Computed values

hexagonal Ru2Ba5O10 [P63/mmc, no. 194] by r2SCAN meta-GGA -> bulk modulus B 89 GPa
tetragonal InAgSiSe4 [I-4, no. 82] by r2SCAN+rVV10 -> bulk modulus B 38 GPa
CuCdVO4 [Cmcm] by r2SCAN meta-GGA -> bulk modulus B 116 GPa
orthorhombic CrOCl [Pmmn, no. 59] by revPBE+D3 -> bulk modulus B 44 GPa; vs measured: bulk modulus 29 GPa (orthorhombic FeOCl-type layered ambient phase, single crystal, single-crystal x-ray diffraction in diamond anvil cell)
tetragonal GaBa4 [I4/m, no. 87] by HSE06 hybrid DFT -> bulk modulus B 11 GPa
tetragonal ZrGeO4 [I41/a, no. 88] by r2SCAN meta-GGA -> bulk modulus B 228 GPa; vs measured: bulk modulus 238 GPa
cubic BaB6 [Pm-3m, no. 221] by revPBE+D3 -> bulk modulus B 151 GPa
monoclinic AlZn3Y2 [Cm, no. 8] by r2SCAN meta-GGA -> bulk modulus B 74 GPa
cubic TiHf3C4 [Pm-3m, no. 221] by r2SCAN meta-GGA -> bulk modulus B 245 GPa
tetragonal AgTiMg4 [P4/mmm, no. 123] by PET-MAD-S 1.6 (machine-learned potential) -> bulk modulus B 53 GPa
monoclinic RhCuNb10 [C2/m, no. 12] by GGA-PBEsol -> bulk modulus B 192 GPa
tetragonal Co2ScSiB [I4mm, no. 107] by r2SCAN meta-GGA -> bulk modulus B 190 GPa
triclinic Pb2Hg3Rb2S8 [P-1, no. 2] by PET-MAD-S 1.6 (machine-learned potential) -> bulk modulus B 16 GPa
monoclinic GeV2MoO10 [P21, no. 4] by r2SCAN+U -> bulk modulus B 58 GPa
tetragonal ZrSiS [P4/nmm, no. 129] by r2SCAN0 -> bulk modulus B 143 GPa; vs measured: bulk modulus 141 GPa (tetragonal PbFCl-type, high-pressure synchrotron XRD)
tetragonal AlCrP [I4mm, no. 107] by r2SCAN meta-GGA -> bulk modulus B 168 GPa
monoclinic ZnIr2Mg [C2/m, no. 12] by r2SCAN meta-GGA -> bulk modulus B 184 GPa
cubic GaNi6La12 [Im-3, no. 204] by r2SCAN meta-GGA -> bulk modulus B 40 GPa
BN [F-43m] by vdW-DF2 -> bulk modulus B 346 GPa; vs measured: bulk modulus 369 GPa (cubic)
rhombohedral Co3FeSc2 [R-3m, no. 166] by SevenNet-l3i5 (machine-learned potential) -> bulk modulus B 107 GPa
rhombohedral Sn9Mg7F48 [R-3, no. 148] by r2SCAN meta-GGA -> bulk modulus B 20 GPa
Ir5In3 [Cmmm] by r2SCAN meta-GGA -> bulk modulus B 228 GPa
tetragonal Ga2CuIr2MnV2 [P-4m2, no. 115] by r2SCAN meta-GGA -> bulk modulus B 201 GPa
SrAg4In [F-43m] by r2SCAN meta-GGA -> bulk modulus B 68 GPa
Au3Ag3Sn2 [P-6m2] by GGA-PBEsol -> bulk modulus B 112 GPa
elpasolite LuNaCs2F6 by r2SCAN meta-GGA -> bulk modulus B 39 GPa
V6Mo3MnCr2 [Cmmm] by GGA-PBEsol -> bulk modulus B 243 GPa
spinel-type K2ZnC4N4 by BEEF-vdW -> bulk modulus B 18 GPa
HfZrSn [P4/nmm] by r2SCAN meta-GGA -> bulk modulus B 109 GPa
monoclinic V2SnCaO8 [C2/m, no. 12] by r2SCAN meta-GGA -> bulk modulus B 67 GPa
orthorhombic Al2Zn9Sr3 [Immm, no. 71] by r2SCAN meta-GGA -> bulk modulus B 41 GPa
Ag6MnGeS8 [F-43m] by r2SCAN meta-GGA -> bulk modulus B 61 GPa